According to r²SCAN+rVV10, rhombohedral AuZnBi (space group R$\bar{3}$m, #166) has a reflectance (450 nm) of 75 %, a reflectance (550 nm) of 74 %, a reflectance (633 nm) of 73 % and a reflectance (650 nm) of 74 %.
According to r²SCAN+U, triclinic La$_{2}$NiIrO$_{6}$ (space group P$\bar{1}$, #2) has an energy above hull of 11 meV/atom, a density of 8.41 g/cm³ and a formation energy with spin-orbit coupling of -2.491 eV/atom.
At the r²SCAN+rVV10 level, (NH4)2Cd3(SO4)3(OH)2·2H2O (space group Cmc21) shows an energy of formation of -1.2 eV/atom.
According to r²SCAN+rVV10, P21212 Pd7Se4(010) on Fm-3m GeTe(110) has a shortest distance across of 2.39 Å.
According to r²SCAN, rhombohedral LaY$_{3}$Co$_{8}$ (space group R3m, #160) has a states at the Fermi level per eV per atom of its element (La 5d) of 0.25, a states at the Fermi level per eV per atom of its element (La 4f) of 0.071, a states at the Fermi level per eV per atom of its element (Y 4d) of 0.25 and a states at the Fermi level per eV per atom of its element (Co 3d) of 0.66.
According to r²SCAN+rVV10, a neutral Te vacancy in CuHg2GaTe4 (space group I-42m) (Te-rich) (remark: ends as Hg on Te's site beside a vacancy of Hg) has a unrelaxed formation energy of 3.03 eV and a change of net moment of 0.0 μB.
According to r²SCAN, tungsten aluminum boride MAB phase has a unscreened plasma energy of free electrons of 3.51 eV, a least unscreened plasma energy over polarisations of 2.19 eV, a sunlight absorbed by an opaque piece of 52 %, a daylight through a 10 nm film of 32 % and a mean interband ε2 from 800 to 2500 nm of 23.
According to r²SCAN+rVV10, monoclinic LiPb$_{2}$YSe$_{4}$ (space group P2/m, #10) has a calculated least direct gap of 1.33 eV and a calculated band gap with spin-orbit coupling of 0.92 eV.
According to r²SCAN, tetragonal Fe$_{5}$Ga$_{3}$Ge$_{2}$ (space group P4/mmm, #123) (ISPIN = 1) has a density of 9.09 g/cm³, a cohesive energy of 3.73 eV/atom and a states at Fermi level of 0.965 per eV per atom.
At the WC level, trigonal Co$_{2}$AlSn$_{2}$ (space group P$\bar{3}$m1, #164) ((10$\bar{1}$0) in-plane biaxial strain of +2%) shows a calculated band gap of 0.0 eV.
According to GGA-PBEsol, tetragonal CrRh$_{4}$ (space group I4/m, #87) (uniaxial strain ∥ [100]: +1%) has a lowest optical phonon at the zone centre (negative if imaginary) of 161.8 cm⁻¹.
At the r²SCAN level, tetragonal Ni$_{2}$BiCuIn$_{8}$ (space group P422, #89) shows a density of 8.396 g/cm³, a mean distance to the nearest neighbour of 2.697 Å, a lattice constant a of 6.817 Å, a lattice constant c of 5.568 Å and a mean distance from the Bi site to its 10 nearest neighbours of 3.126 Å.
At the r²SCAN+rVV10 level, tetragonal AgYTe$_{2}$ (100) with a TiO$_{2}$ (100) [P4$_{2}$/mnm] overlayer shows a work of separation of 0.73 J/m², a shortest distance across of 2.16 Å and an interface dipole of -0.19 eV.
According to r²SCAN, Sn on Y's site in amorphous Y2O3 (mean over sites, Fermi level at the valence band's top, against grey Sn and hcp Y) (remark: the same calculation in HSE06 failed its lab check; a learned potential made the glass) has a formation energy (charge +1) of 3.47 eV, a formation energy (charge 0) of 6.37 eV and a formation energy (charge -1) of 8.15 eV.
At the r²SCAN level, monoclinic Ti$_{5}$Bi$_{2}$ (space group C2/m, #12) shows a nearest neighbours (Ti–Ti) of 2.81 Å and a nearest neighbours (Ti–Bi) of 2.93 Å.
According to r²SCAN, a (110)-oriented surface of tetragonal ScGa$_{15}$Al$_{16}$As$_{32}$ (space group I$\bar{4}$2m, #121) has a surface energy of 0.8 J/m2.
According to r²SCAN shifted to the HSE06 gap, tetragonal KH$_{4}$Cl$_{5}$ (space group I4$_{1}$/a, #88) has a refractive index at 589 nm (across c) of 1.54 and a refractive index at 589 nm (along c) of 1.52.
At the optB86b-vdW level, bromine at the oxygen position (site 1 of 2) in monoclinic NiB$_{2}$O$_{4}$ (nickel metaborate) (space group C2/c, #15) (12.5% Br-doped) (remark: not the ground state) shows a net spin moment of the cell of 3 μB and a largest spin moment on one atom of 1.297 μB.
According to HSE, tetragonal KCoO$_{2}$ (space group P4/nmm, #129) has a volume of 14 Å³/atom. When it is measured, the volume is 14.36 Å³/atom (diffraction).
At the r²SCAN level, TaNiIr2 (space group P4/mmm) shows a states at the Fermi level per eV per atom of its element (Ta 5d) of 0.13, a states at the Fermi level per eV per atom of its element (Ni 3d) of 0.40 and a states at the Fermi level per eV per atom of its element (Ir 5d) of 0.37.
According to r²SCAN and r²SCAN+rVV10, AuAsS (space group Pca21) has a static permittivity of 16.
At the r²SCAN+SOC level, cubic La$_{2}$Au (space group Fm$\bar{3}$m, #225) shows a volume of 33 Å³/atom.
At the PET-MAD-S 1.6 (machine-learned potential) level, Sr2Zn4Ga3Sn (space group P-4m2) (at 4 GPa) shows a volume of 20 Å³/atom.
At the r²SCAN+rVV10 with HSE06 band edges level, tin at the antimony position in monoclinic Sb$_{2}$S$_{3}$ (antimony sulfide) (space group C2/m, #12) (4i site at (0.13, 0, 0.49), under the growth conditions most favorable for the defect) shows a formation energy with Fermi level in mid gap of 0.74 eV.
According to r²SCAN+U, CaNiH3BP2O10 (space group C2/c) has a calculated least direct gap of 5.10 eV.
According to GGA-PBEsol, orthorhombic KRbAg$_{2}$O$_{4}$ (space group Amm2, #38) (P = 10 GPa) (remark: doubtful) has a mean electronic relative permittivity of 5.168 and a long-wavelength refractive index (mean over directions) of 2.273.
At the r²SCAN+rVV10 level, tetragonal CaHI (calcium hydride iodide) (space group P4/nmm, #129) (at 300 kelvin) shows a lattice thermal conductivity (a) of 5.0 W/(m K), a lattice thermal conductivity (b) of 5.0 W/(m K) and a lattice thermal conductivity (c) of 0.77 W/(m K).
According to PET-OMat-S (machine-learned potential), monoclinic B$_{3}$AsPSb (space group Cm, #8) has an energy of mixing from B3As2Sb and B3P2Sb in the Imm2 structure of 4.057 meV/atom.
According to OFR2, Ag7Ga (space group Fmmm) has a volume of 17 Å³/atom.
At the r²SCAN level, tetragonal LaAgOS (lanthanum silver oxysulfide) (space group P4bm, #100) shows a rms displacement along one axis at 0 K (Ag) of 0.051 Å, a rms displacement along one axis at 0 K (La) of 0.034 Å, a rms displacement along one axis at 0 K (O) of 0.057 Å and a rms displacement along one axis at 0 K (S) of 0.056 Å.
At the r²SCAN level, ZrSi2 (space group Cmcm) (+2% biaxial strain in the (010) plane, other dimensions held) shows a mean distance to the nearest neighbour of 2.614 Å, a shortest distance from Si to its first shell of neighbours of 2.418 Å and a longest distance from Si to its first shell of neighbours of 3.003 Å.
At the r²SCAN level, FeAl5 (space group I4/mcm) shows a field gradient Vzz (Fe) of 4.26 ×10²¹ V/m² and a field gradient's asymmetry (Fe) of 0.00.